Compound; Space group; Case; Method; Result; experiment
Ru2RhPt; I4/mmm; -; DFT (r2SCAN); "DOS within ~0.2 eV of EF 1.182 states/eV per atom; Fermi-surface average of vF 5.067 10⁵ m/s; isotropic shear modulus μ (Hill approximation) 183.2 GPa; E_Hill 458.8 GPa; elastic constant C11 504.9 GPa; elastic constant C12 209.6 GPa"; -
Mo3NaS3; P6_3/m; -; r2SCAN+rVV10; magnetic moment per atom 0.00 μB/atom; -
MoW2O9; Cmmm; -4.5% (010) biaxial strain; DFT-LDA; "energy relative to the unstrained structure 109.1 meV/atom; average in-plane normal stress (+ tensile, − compressive) -28.64 GPa"; -
2H-ZnS; -; -; GLLB-SC; harmonic mean of the directional hole effective masses 0.456 m_0; hole mass = 0.49 m_e (in the basal plane, top)
Ta2BaO6; C2/m; -; DFT (PBE); "mass density 6.83 g/cc; formation energy with respect to competing phases 47 meV/atom; atomisation energy per atom 7.07 eV per atom"; Ta2BaO6 (hexagonal, P6/mmm): density = 7.65 g/cm³ (experimental density)
HgPbTe2; -; atomically thin sheet, two stacked monolayers, same orientation, tellurium over hollow sites; MACE-MPA-0+D3(BJ) (machine-learned potential); interlayer binding energy Eb of the two sheets 0.407 J m⁻²; -
BeTiB; P6_3/mmc; -; PBEsol with the coupling to phonons; Sommerfeld constant γ 2.69 mJ/(mol K²); -
PbSbTe; P-3m1; -; DFT (r2SCAN); atomic volume 36.3 A^3/atom; -
3C-SiC; -; uniaxial strain ∥ [001]: -3%; DFT (PBEsol); "mass density 3.247 g/cc; ⟨dNN⟩ 1.882 angstrom; shortest center-to-vertex distance in the C coordination polyhedron 1.882 angstrom; longest C–X distance (X = first-shell neighbor) 1.882 angstrom; mean transverse normal strain 0.847 %"; unstrained SiC (cubic, F-43m): density = 3.2 g/cm³ (298 K)
RhTeI; P6_3mc; -; vdW-DF-cx; formation energy from the elements -0.29 eV per atom; -
HgLi2I4; Pm; -; r2SCAN with spin-orbit coupling; bandgap computed using r2SCAN with SOC 1.73 eV; -
HgCa3O4; P-3m1; -; r2SCAN+rVV10; atomic volume 15.1 A^3/atom; -